Computed values

Q: What does r2SCAN meta-GGA give for monoclinic CrBaTeO6 [C2, no. 5] (T/K = 600)?
A: The lattice heat conductivity is 1.9 W/(m·K), the monoisotopic lattice thermal conductivity is 1.9 W/(m·K), the lattice thermal conductivity at a grain size of 100 nm is 1.7 W/(m·K), the lattice thermal diffusivity is 0.73 mm²/s, the C_V per unit volume is 2.58 MJ/(m³ K) and the heat-capacity-weighted anharmonic linewidth (% of frequency) is 6.2.

Q: What does r2SCAN meta-GGA give for scheelite-type thorium germanate (T/K = 600)?
A: The κ_lat (a axis) is 4.6 W/(m·K), the κ_lat (b axis) is 4.6 W/(m·K) and the c-axis lattice thermal conductivity is 3.9 W/(m·K).

Q: What does r2SCAN+rVV10 give for rock-salt calcium selenide (T/K = 300)?
A: The lattice heat conductivity is 18 W/(m·K), the monoisotopic lattice thermal conductivity is 20 W/(m·K), the lattice thermal conductivity at a grain size of 100 nm is 11 W/(m·K), the lattice thermal diffusivity is 12 mm²/s, the C_V per unit volume is 1.53 MJ/(m³ K) and the heat-capacity-weighted anharmonic linewidth (% of frequency) is 0.77.

Task: estimate the r2SCAN meta-GGA result for orthorhombic Al2SiO4F2 [Pnma, no. 62] (T/K = 300).
Answer: lattice heat conductivity 25 W/(m·K), monoisotopic lattice thermal conductivity 25 W/(m·K), lattice thermal conductivity at a grain size of 100 nm 13 W/(m·K), lattice thermal diffusivity 9.0 mm²/s, C_V per unit volume 2.77 MJ/(m³ K) and heat-capacity-weighted anharmonic linewidth (% of frequency) 0.63
Experiment gives it a thermal conductivity of 23.4 W/(m K) (topaz, 273 K, mineral).

Q: What does r2SCAN meta-GGA give for rhombohedral SnIn2MgO6 [R3, no. 146] (T/K = 300)?
A: The κ_lat (a axis) is 11 W/(m·K), the κ_lat (b axis) is 11 W/(m·K) and the c-axis lattice thermal conductivity is 11 W/(m·K).

Task: estimate the r2SCAN meta-GGA result for monoclinic Y2BaGe3O10 [P2_1/m, no. 11] (T/K = 300).
Answer: lattice heat conductivity 3.0 W/(m·K), monoisotopic lattice thermal conductivity 3.0 W/(m·K), lattice thermal conductivity at a grain size of 100 nm 2.3 W/(m·K), lattice thermal diffusivity 1.4 mm²/s, C_V per unit volume 2.15 MJ/(m³ K) and heat-capacity-weighted anharmonic linewidth (% of frequency) 2.0

Q: What does r2SCAN+U give for monoclinic FeCa4O5 [C2/m, no. 12] (T/K = 300)?
A: The lattice heat conductivity is 6.7 W/(m·K), the monoisotopic lattice thermal conductivity is 6.7 W/(m·K), the lattice thermal conductivity at a grain size of 100 nm is 3.9 W/(m·K), the lattice thermal diffusivity is 2.5 mm²/s, the C_V per unit volume is 2.67 MJ/(m³ K) and the heat-capacity-weighted anharmonic linewidth (% of frequency) is 4.0.

Q: What does r2SCAN+U give for TiTa2O6 [P42/mnm] (at 600 K)?
A: The κ_lat (a axis) is 4.3 W/(m·K), the κ_lat (b axis) is 4.3 W/(m·K) and the c-axis lattice thermal conductivity is 3.5 W/(m·K).

Q: What does r2SCAN meta-GGA give for monoclinic Sc2MnSe2S2 [Cm, no. 8] (T/K = 600)?
A: The lattice heat conductivity is 1.4 W/(m·K), the monoisotopic lattice thermal conductivity is 1.4 W/(m·K), the lattice thermal conductivity at a grain size of 100 nm is 1.2 W/(m·K), the lattice thermal diffusivity is 0.74 mm²/s, the C_V per unit volume is 1.88 MJ/(m³ K) and the heat-capacity-weighted anharmonic linewidth (% of frequency) is 5.5.

Task: estimate the r2SCAN meta-GGA result for Ca5Al2P6 [Pbam] (at 300 K).
Answer: κ_lat (a axis) 4.0 W/(m·K), κ_lat (b axis) 3.3 W/(m·K) and c-axis lattice thermal conductivity 6.0 W/(m·K)

Q: What does r2SCAN+rVV10 give for RhSeF [C2/m] (at 300 K)?
A: The κ_lat (a axis) is 6.6 W/(m·K), the κ_lat (b axis) is 30 W/(m·K) and the c-axis lattice thermal conductivity is 17 W/(m·K).

Q: What does r2SCAN meta-GGA give for Nb5N6 [P63/mcm] (at 600 K) (remark: metallic, and in good metals electrons carry most of the heat; by r2SCAN, their part is 4.7 W/(m K) at 300 K; the lattice part leaves out scattering by electrons, so may be too high)?
A: The κ_lat (a axis) is 5.9 W/(m·K), the κ_lat (b axis) is 5.9 W/(m·K) and the c-axis lattice thermal conductivity is 5.3 W/(m·K).

Task: estimate the r2SCAN+U result for orthorhombic Mn2Ba2O5 [Pbam, no. 55] (T/K = 600).
Answer: κ_lat (a axis) 2.9 W/(m·K), κ_lat (b axis) 2.8 W/(m·K) and c-axis lattice thermal conductivity 3.9 W/(m·K)

Q: What does r2SCAN+rVV10 give for EuMg2Sb2 [P-3m1] (at 300 K)?
A: The lattice heat conductivity is 6.3 W/(m·K), the monoisotopic lattice thermal conductivity is 6.5 W/(m·K), the lattice thermal conductivity at a grain size of 100 nm is 4.1 W/(m·K), the lattice thermal diffusivity is 4.7 mm²/s, the C_V per unit volume is 1.36 MJ/(m³ K) and the heat-capacity-weighted anharmonic linewidth (% of frequency) is 0.77.
In the lab, it shows a thermal conductivity of 3.7 W/(m K) (polycrystal, 304 K, less the electrons' part).

Q: What does r2SCAN meta-GGA give for cubic Co21Ge2B6 [Fm-3m, no. 225] (T/K = 300) (remark: metallic, and in good metals electrons carry most of the heat; the lattice part leaves out scattering by electrons, so may be too high)?
A: The lattice heat conductivity is 5.7 W/(m·K), the monoisotopic lattice thermal conductivity is 5.7 W/(m·K), the lattice thermal conductivity at a grain size of 100 nm is 3.9 W/(m·K), the lattice thermal diffusivity is 1.6 mm²/s, the C_V per unit volume is 3.64 MJ/(m³ K) and the heat-capacity-weighted anharmonic linewidth (% of frequency) is 1.1.

Q: What does r2SCAN+rVV10 give for tetragonal silver indium telluride (AgInTe2) [P-4m2, no. 115] (T/K = 300)?
A: The κ_lat (a axis) is 1.9 W/(m·K), the κ_lat (b axis) is 1.9 W/(m·K) and the c-axis lattice thermal conductivity is 1.4 W/(m·K).
Experimentally, AgInTe2 (chalcopyrite, I-42d) has a thermal conductivity of 1.55 W/(m K).

Q: What does r2SCAN+rVV10 give for trigonal ZrSeS [P3m1, no. 156] (T/K = 300)?
A: The lattice heat conductivity is 9.4 W/(m·K), the monoisotopic lattice thermal conductivity is 9.6 W/(m·K), the lattice thermal conductivity at a grain size of 100 nm is 5.2 W/(m·K), the lattice thermal diffusivity is 5.9 mm²/s, the C_V per unit volume is 1.59 MJ/(m³ K) and the heat-capacity-weighted anharmonic linewidth (% of frequency) is 2.4.

Task: estimate the r2SCAN meta-GGA result for triclinic TiHf7O16 [P-1, no. 2] (T/K = 300).
Answer: lattice heat conductivity 5.6 W/(m·K), monoisotopic lattice thermal conductivity 5.6 W/(m·K), lattice thermal conductivity at a grain size of 100 nm 4.1 W/(m·K), lattice thermal diffusivity 2.0 mm²/s, C_V per unit volume 2.75 MJ/(m³ K) and heat-capacity-weighted anharmonic linewidth (% of frequency) 1.8

Q: What does r2SCAN meta-GGA give for triclinic Mg7Cu2O9 [P-1, no. 2] (T/K = 600)?
A: The lattice heat conductivity is 5.9 W/(m·K), the monoisotopic lattice thermal conductivity is 5.9 W/(m·K), the lattice thermal conductivity at a grain size of 100 nm is 4.8 W/(m·K), the lattice thermal diffusivity is 1.4 mm²/s, the C_V per unit volume is 4.11 MJ/(m³ K) and the heat-capacity-weighted anharmonic linewidth (% of frequency) is 3.5.

Task: estimate the r2SCAN+rVV10 result for BiIn2Se4 [P4/nnc] (at 300 K).
Answer: κ_lat (a axis) 1.5 W/(m·K), κ_lat (b axis) 1.5 W/(m·K) and c-axis lattice thermal conductivity 2.5 W/(m·K)

Task: estimate the r2SCAN meta-GGA result for orthorhombic GaLa2SbO7 [Imma, no. 74] (T/K = 300).
Answer: κ_lat (a axis) 3.2 W/(m·K), κ_lat (b axis) 3.8 W/(m·K) and c-axis lattice thermal conductivity 3.1 W/(m·K)

Task: estimate the r2SCAN meta-GGA result for trigonal GaInCu2O4 [P-3m1, no. 164] (T/K = 300).
Answer: κ_lat (a axis) 10 W/(m·K), κ_lat (b axis) 10 W/(m·K) and c-axis lattice thermal conductivity 22 W/(m·K)

Task: estimate the r2SCAN+rVV10 result for rhombohedral CaBaS2 [R-3m, no. 166] (T/K = 300).
Answer: κ_lat (a axis) 5.2 W/(m·K), κ_lat (b axis) 5.2 W/(m·K) and c-axis lattice thermal conductivity 4.6 W/(m·K)

Q: What does r2SCAN meta-GGA give for orthorhombic Al2CaSiN4 [Pmn2_1, no. 31] (T/K = 300)?
A: The lattice heat conductivity is 32 W/(m·K), the monoisotopic lattice thermal conductivity is 33 W/(m·K), the lattice thermal conductivity at a grain size of 100 nm is 14 W/(m·K), the lattice thermal diffusivity is 14 mm²/s, the C_V per unit volume is 2.30 MJ/(m³ K) and the heat-capacity-weighted anharmonic linewidth (% of frequency) is 0.52.